Values from experiment

As measured, YbPt2B (hexagonal CePt2B-type, P6222, 12 atoms per cell, powder X-ray diffraction) is found to have a cell volume V of 187.8 Å³.

As measured, Co2AlHf (L2_1 (Heusler), Fm-3m, Z = 4) is found to have a cell volume V of 217 Å³.

As measured, MgSc (Pm-3m, 2 atoms per cell, experiment quoted from Pearson's Handbook) is found to have a cell volume V of 46.54 Å³.

As measured, NaTcO4 (I41/a, Z = 4, single crystal, 296 K, single-crystal X-ray diffraction) is found to have a cell volume V of 337 Å³.

V2O3 (R-3c, hexagonal axes, 30 atoms per cell, diffraction) was studied experimentally, and its cell volume V equals 297.4 Å³.

MgZn2 (C14, P63/mmc, 12 atoms per cell, 298 K) was studied experimentally, and its cell volume V equals 202.2 Å³.

As measured, SrScCuS3 (KZrCuS3 type, orthorhombic, Cmcm, Z = 4, single crystal, Cmcm setting, single-crystal XRD) is found to have a cell volume V of 478.4 Å³.

NpP2O7 (α, Pa-3, Z = 4, cubic) was studied experimentally, and its cell volume V equals 633 Å³.

MnH2Cl2O (Pnma, Z = 4, 298 K, diffraction) was studied experimentally, and its cell volume V equals 384.3 Å³.

K3BiO4 (P-1, 16 atoms per cell, diffraction) was studied experimentally, and its cell volume V equals 299.4 Å³.

As measured, MgC2S2(OF)6 (R-3, hexagonal axes, 51 atoms per cell, synchrotron X-ray powder diffraction) is found to have a cell volume V of 685.2 Å³.

RhCr3 (β A15, Pm-3n, 8 atoms per cell, annealed 450 h at 1020 °C) was studied experimentally, and its cell volume V equals 102.1 Å³.

As measured, Sr2ZnO2Cu2Se2 (tetragonal Sr2Mn3Sb2O2 type, I4/mmm, 18 atoms per cell, 100 K, single crystal X-ray diffraction) is found to have a cell volume V of 300.6 Å³.

As measured, Ca3FeRhO6 (R-3c, hexagonal axes, 66 atoms per cell, powder X-ray diffraction) is found to have a cell volume V of 789.9 Å³.

NbAlCo2 (Fm-3m, 16 atoms per cell) was studied experimentally, and its cell volume V equals 209.6 Å³.

LiMgN (F-43m, 12 atoms per cell, experimental value quoted from Kuriyama and co-workers) was studied experimentally, and its cell volume V equals 121.7 Å³.